Values from experiment

Task: give the experimental result for HgIn2Se4 (I-4, Z = 2).
Answer: conventional cell volume 391.5 Å³, or 27.96 Å³ per atom

Task: give the experimental result for Rb2GeF6 (P63mc, Z = 2, diffraction).
Answer: conventional cell volume 294.3 Å³, or 16.35 Å³ per atom

Task: give the experimental result for C12H12Br6N6Re (P-1, Z = 1, 287 K, diffraction).
Answer: conventional cell volume 498.6 Å³, or 13.48 Å³ per atom

Q: What conventional cell volume has been measured for BaSrFe4O8 (P-31m, 14 atoms per cell, diffraction)?
A: 208.4 Å³, or 14.88 Å³ per atom.

Q: What conventional cell volume has been measured for Ir3V (L1_2, Pm-3m, 4 atoms per cell)?
A: 55.39 Å³, or 13.85 Å³ per atom.

Q: What conventional cell volume has been measured for Mg3Sb2 (La2O3 type (D5_2), P-3m1, Z = 1)?
A: 130.8 Å³, or 26.15 Å³ per atom.

Task: give the experimental result for ThRu4P12 (filled skutterudite, Im-3, 34 atoms per cell).
Answer: conventional cell volume 520.9 Å³, or 15.32 Å³ per atom

Task: give the experimental result for K2S (anti-fluorite, Fm-3m, 12 atoms per cell, 298 K).
Answer: conventional cell volume 406.2 Å³, or 33.85 Å³ per atom

Q: What conventional cell volume has been measured for ThB6 (CaB6 type, Pm-3m, 7 atoms per cell, hot-pressed)?
A: 69.48 Å³, or 9.93 Å³ per atom.

Task: give the experimental result for Ti3SiC2 (P63/mmc, 12 atoms per cell, powder, XRD).
Answer: conventional cell volume 143.8 Å³, or 11.98 Å³ per atom

Q: What conventional cell volume has been measured for YCu2 (Imma, 12 atoms per cell, diffraction)?
A: 216.8 Å³, or 18.07 Å³ per atom.

Task: give the experimental result for Ti4Bi2O11 (C2/c, 68 atoms per cell, diffraction).
Answer: conventional cell volume 829.1 Å³, or 12.19 Å³ per atom